Calculated properties

ThAu₂Al₂ intermetallic (P4/nmm, no. 129) was studied in r2SCAN, where its EPC constant λ equals 0.33, its relative contribution of the three lowest phonon branches to λ equals 22 %, its critical temperature for superconductivity equals 0.00 K, its anisotropic superconducting transition temperature equals 0.00 K, its electronic heat capacity coefficient renormalised by electron-phonon coupling equals 5.6 mJ/(K² mol of formula units) and its density of states at the Fermi level for both spins equals 0.36 per eV per atom.
Within r2SCAN with HSE06 band edges, the ZrGa₂/InAs(110) interface (remark: this method failed its lab check) is found to have an Ec − EF at the interface of -0.55 eV and an EF − Ev at the interface of 0.80 eV.
Within r2SCAN, YCuPO (P4/nmm) is found to have a minimum yttrium–oxygen bond distance d_min of 2.23 angstrom and a minimum copper–phosphorus bond distance d_min of 2.33 angstrom.
Within r2SCAN+rVV10, barium tritelluride (Pmm2, no. 25) is found to have a Vzz at the Ba nucleus of -2.11 ×10²¹ V/m², an EFG asymmetry parameter η at the Ba site of 0.90, a magnitude of e²qQ/h at the Ba site of 12.0 MHz and a maximum barium nuclear quadrupole resonance (NQR) frequency of 6.78 MHz.
Within PBEsol, Ti₆Zr₃CN₂ (C2/m, no. 12) ((001) in-plane biaxial strain of +2.4%) is found to have a computed energy gap of 0.00 eV.
Sc₂SbTe (R3m, no. 160) was studied in r2SCAN+rVV10, where its average Bader charge of Sc equals 1.54 e, its average Bader charge of Sb equals -1.72 e and its average Bader charge of Te equals -1.37 e.
Within r2SCAN, Sr₃Ni₄Sn₄ intermetallic (I4̄3m, no. 217) is found to have a density of states at the Fermi level with spin-orbit coupling of 0.26 per eV per atom.
GdSbS (P4/nmm, no. 129) was studied in r2SCAN, where its mean atomic volume equals 24.3 Å^3/atom.
FeSi-type ruthenium monosilicide ((111) in-plane biaxial strain of -2%) was studied in HSE06 (remark: doubtful), where its computed energy gap equals 0.59 eV. In experiments on unstrained RuSi (P213), the band gap is 0.26 eV (electrical transport).
Cr4Ru (I4/m) (-2% biaxial strain in the (100) plane) was studied in r2SCAN, where its density of states within about 0.2 eV of the Fermi energy equals 1.052 states/eV per atom, its strain energy Es equals 13.91 meV per atom and its average in-plane stress (tensile positive) equals -9.825 GPa.
SrPd₂As₂ (strontium palladium arsenide) (I4/mmm, no. 139) was studied in r2SCAN, where its average volume of strontium atoms by Bader partitioning equals 18.7 Å3, its average volume of palladium atoms by Bader partitioning equals 20.9 Å3 and its average volume of arsenic atoms by Bader partitioning equals 22.1 Å3.
Within r2SCAN+rVV10, Y₃Al₅O₁₂(110) on top of InAs(110) is found to have a shortest nearest-neighbour distance across the interface of 2.13 angstrom.
The (11-20) surface of BaPd5 (P6/mmm) was studied in r2SCAN, where its work function equals 3.81 eV.
Within r2SCAN, AgZnIn intermetallic (P4/nmm, no. 129) is found to have a 4d-projected electron count per Ag site in the occupied bands of 9.8, a barycentre of the filled part of the Ag 4d band referenced to the Fermi energy of -5.51 eV, a 3d-projected electron count per Zn site in the occupied bands of 10, a barycentre of the filled part of the Zn 3d band referenced to the Fermi energy of -7.67 eV, a 5s-projected electron count per In site in the occupied bands of 1.4 and a barycentre of the filled part of the In 5s band referenced to the Fermi energy of -4.97 eV.
Within EAM (force field), MoNi3Cu4 (P-4m2) is found to have a mean atomic volume of 11.8 Å^3/atom.
Pr₄SmN₅ (praseodymium samarium nitride) (I4, no. 79) was studied in r2SCAN, where its mh (∥ ab) equals 0.48 m_e and its effective mass of holes in the c direction equals 0.50 m_e.